First-principles data

| formula | space group | system | method | remark | result |
|---|---|---|---|---|---|
| C10H16N2O4 | P21 | - | r2SCAN+rVV10 | - | hole mass (along b) 2.7 m_e; hole mass (along a) 6.7 m_e |
| rhombohedral Li4CaP2 | R-3m, rhombohedral | - | r2SCAN shifted to the HSE06 gap | - | refractive index at 589 nm (across c) 2.82; refractive index at 589 nm (along c) 3.05 |
| tetragonal AgZn2InTe4 | I-4, tetragonal | - | HSEsol | - | volume 30 Å³/atom |
| trigonal Ca2MgO3 | P-3m1, trigonal | - | an estimate of Ce³⁺'s light (PBEsol ΔSCF and a learned potential's force constants) | - | estimated Stokes shift of Ce³⁺ 0.23 eV; estimated width of each of Ce³⁺'s two emission bands at 300 K 202 meV |
| trigonal CaZn2As2(0001)/cubic GaAs(111)B | - | - | r2SCAN+rVV10 with HSE06 band edges | - | valence offset (film less substrate) 0.79 eV; conduction offset (film less substrate) 0.70 eV |
| monoclinic SrIn2F6 | C2/c, monoclinic | - | r2SCAN | - | electron density of states mass 2.8 m_e; effective density of conduction states at 300 K 1.2e+20 per cm³; distance to the next conduction band 1.52 eV; hole mass 4.1 m_e; hole density of states mass 6.6 m_e; effective density of valence states at 300 K 4.2e+20 per cm³ |
| amorphous B32.3O59.1Ba4.5Al4.1 | - | - | r2SCAN+rVV10 | a learned potential made the glass | harmonic heat capacity (100 K) 0.282 J/(g K); harmonic heat capacity (150 K) 0.396 J/(g K); harmonic heat capacity (200 K) 0.498 J/(g K); harmonic heat capacity (250 K) 0.590 J/(g K); harmonic heat capacity (300 K) 0.671 J/(g K); harmonic heat capacity (400 K) 0.803 J/(g K) |
| alpha-Gd2NCl3 | - | - | r2SCAN | - | net moment 0.0 μB/atom |
| tetragonal Fe4HfSi3 | P4/mmm, tetragonal | -3% biaxial strain in the (001) plane | SCAN | doubtful: the average over energy may be far from the value at the Fermi level itself, and can even change the other way | density of states within about 0.2 eV of the Fermi level 0.280 states/eV per atom |
| monoclinic FeAs2O7 | C2, monoclinic | - | r2SCAN+U | - | field gradient Vzz (Fe) -0.52 ×10²¹ V/m²; field gradient's asymmetry (Fe) 0.50; field gradient Vzz (As) 9.80 ×10²¹ V/m²; field gradient's asymmetry (As) 0.14; quadrupole coupling size (As) 73.7 MHz; highest NQR line (As) 36.9 MHz |
| gamma-titanium aluminide | - | - | EAM (force field) | - | lowest optical phonon at the zone centre (negative if imaginary) 161.1 cm⁻¹ |
| tetragonal Ta3Pd7Au2 | I4/mmm, tetragonal | - | r2SCAN | - | lattice constant a 3.937 Å; lattice constant c 24.13 Å |